First-principles data

N2 O1 Si2 in Cmc21, vacancy-B pair (Va_N–B_Si) / HSE06 hybrid DFT (remark: B_Si–v_N(+2) can rearrange into a lower defect; B_Si–v_N can rearrange into a lower defect) / E(2+/0) - E_VBM: 0.99 eV / E_CBM - E(2+/0): 5.61 eV
Ba-Pt-Ag-Au compound Ba8PtAg2Au in P2/m / r2SCAN meta-GGA / Fermi-level DOS projected onto Ba 5d orbitals (per eV per Ba atom): 0.81 / Fermi-level DOS projected onto Pt 5d orbitals (per eV per Pt atom): 0.055 / Fermi-level DOS projected onto Ag 4d orbitals (per eV per Ag atom): 0.018 / Fermi-level DOS projected onto Au 5d orbitals (per eV per Au atom): 0.021
RbAlTi3O8 (rubidium aluminum titanium oxide) in Cm / r2SCAN meta-GGA / density: 4.28 g/cm3 / energy relative to competing phases: 21 meV per atom / E_coh per atom: 6.35 eV per atom
BaPt2S4 (barium platinum sulfide) in P21/m / r2SCAN with spin–orbit coupling (remark: The undoped crystal's own electrons and holes change the coefficient by 10 μV/K or more up to 10¹⁸ per cm³ at 900 K, and the second set's often at heavier doping and lower temperature too. Those values hang on the gap, and on giving electrons and holes the same relaxation time. r2SCAN usually makes a gap too narrow. HSE06 gives these bands a gap of 2.12 eV) / S_undoped(900 K): -378 μV K⁻¹
MgCl2 (magnesium chloride), 2D sheet / DFT (PBEsol) / electron effective mass m*: 0.39 mₑ
Au3 F1 Se1 in P3m1 / r2SCAN+rVV10 / volume: 27.2 A^3/atom
TiOsSi (titanium osmium silicide) in Ima2 / r2SCAN meta-GGA / avg. Bader vol. (Ti): 9.4 Å³ / avg. Bader vol. (Os): 20.0 Å³ / avg. Bader vol. (Si): 13.3 Å³
BP(110) [F-43m] covered by Fe(110) [Im-3m], lattice match 2 / r2SCAN+rVV10 with HSE06 band edges (remark: this method failed a lab check: a barrier's change between two metals on one substrate) / n-type Schottky barrier: 1.10 eV / p-type Schottky barrier: 0.854 eV
AuSiAs in C2 / r2SCAN meta-GGA / formation energy relative to the convex hull: 46 meV per atom / E_coh per atom: 3.78 eV per atom / density: 8.02 g/cm3 / DFT+SOC formation energy: -0.146 eV per atom
Cr2ZrTaO8 (chromium zirconium tantalum oxide) in Cmmm / r2SCAN+U / small-sphere absorption in water over the 400–700 nm range: 1.7 μm²/μm³ / small-sphere absorption in water over the 700–1350 nm range: 4.0 μm²/μm³
Zr2FePtBi2 in I-42d, at 600 K / r2SCAN meta-GGA / 50% thermal conductivity accumulation frequency: 48 cm⁻¹ / 90% thermal conductivity accumulation frequency: 101 cm⁻¹
As1 F5 Rb2 in Cmcm / HSE06 hybrid DFT / calculated bandgap energy: 6.63 eV
La3Ni4In7 in C2/m / r2SCAN meta-GGA / density of states at the Fermi level: 0.57 per eV per atom
ZnFeSn2O6 in P1, neutral Zn vacancy, Zn-rich / r2SCAN+U / defect formation enthalpy ΔHf: 2.63 eV
NaIn2PuBr6 in R3 / r2SCAN+U / modulus of the Pu atomic spin moment with SO coupling: 4.64 μB / total spin magnetic moment with spin-orbit coupling: 4.86 μB per formula unit
FrGdTe4 (francium gadolinium telluride) in P4/nbm / r2SCAN+rVV10 / largest sphere-integrated spin magnetic moment: 7.07 μB
TmPd2Ge (thulium palladium germanide) in Pnma / r2SCAN meta-GGA / Ge quadrupolar coupling magnitude: 25.5 MHz / maximum germanium nuclear quadrupole resonance (NQR) frequency: 4.15 MHz
rock-salt ZnTe / PET-OMat-S (machine-learned potential) / volume: 24.2 A^3/atom; vs lab value: ZnTe (F-43m): volume = 28.22 Å³/atom (diffraction)
As2 Br2 Se1 Te1 in Cm / rVV10 / DOS within ~0.4 eV of EF: 0.224 states/eV per atom / E_rel (reference: Pm ordering, 46% unlike pairs): 97.07 meV per atom
P4 Pd1 Si3 in I-42m / r2SCAN meta-GGA / shear modulus G: 57 GPa / E-modulus: 147 GPa
α-La2WO6 / r2SCAN meta-GGA / conduction-band density-of-states effective mass: 1.8 mₑ / effective DOS Nc (T = 300 K): 6e+19 cm^-3 / gap to the next-higher conduction band: 0.00 eV / effective mass of a hole (m*h): 9.4 mₑ / density-of-states mass md* for holes: 9.6 mₑ / Nv at room temperature: 7.5e+20 cm^-3
Y3Pt4Ge4 (yttrium platinum germanide) in Immm / r2SCAN meta-GGA / CIE 1976 lightness: 75 / CIE a*: 0.00 / CIELAB b* (+ yellow, − blue): 3 / colour coordinate C* (CIELAB): 3
Al2 K2 O7 Sb2 in P-3m1 / r2SCAN meta-GGA / one-dimensional rms displacement of K atoms at 298 K: 0.136 Å / one-dimensional rms displacement of Al atoms at 298 K: 0.096 Å / one-dimensional rms displacement of Sb atoms at 298 K: 0.099 Å / one-dimensional rms displacement of O atoms at 298 K: 0.130 Å
Sc-Ru-Pt-Ga compound Sc3RuPt2Ga3 in P-62m / PBEsol with spin–orbit coupling / superconducting pairing gap: 0.17 meV / relative variation of the superconducting energy gap Δ: 41 % / λL: 88 nm / coherence length: 220 nm / γ (with electron-phonon mass enhancement): 20 mJ/(K² mol of formula units) / sum of the spin-up and spin-down DOS at the Fermi energy: 0.63 per eV per atom
BeHg3Te3S in R3m / DFT (PBEsol) / longitudinal sound velocity vl (polycrystalline): 3.014 km/s / transverse sound velocity vt of the polycrystalline aggregate: 1.446 km/s / elastic Debye temperature θD: 158.4 K
LaSi/Si(110) Schottky contact, with interfacial B / r2SCAN with HSE06 band edges (remark: this method failed its lab check) / n-type Schottky barrier: 0.55 eV / p-type Schottky barrier: 0.56 eV
SnGe in P63mc / r2SCAN meta-GGA / incompressibility: 55 GPa
Ge1 S5 Sr2 Zn1 in Pbca / r2SCAN meta-GGA / density: 3.71 g/cm3 / energy relative to competing phases: 22 meV per atom / E_coh per atom: 4.10 eV per atom
AgRu3O12 (silver ruthenium oxide) in R3c / r2SCAN meta-GGA / volume: 21.2 A^3/atom
Hg3WN4 (mercury tungsten nitride) in I-42m, -1% uniaxial strain along [001] / HSE06 hybrid DFT / calculated min. direct gap: 1.531 eV
Cs2Pt3Se4 in Fmmm, P substituting for Se, 1 in 16 / r2SCAN meta-GGA / total spin moment per cell: 1 μB / maximum local spin moment: 0.203 μB
As1 Se3 Te2 Y6 in C2/m / r2SCAN+rVV10 / Vzz at the As nucleus: 1.26 ×10²¹ V/m² / electric field gradient asymmetry η at the arsenic nucleus: 0.60 / As quadrupolar coupling magnitude: 9.45 MHz / maximum arsenic nuclear quadrupole resonance (NQR) frequency: 5.00 MHz / Vzz at the Te nucleus: 1.38 ×10²¹ V/m² / electric field gradient asymmetry η at the tellurium nucleus: 0.76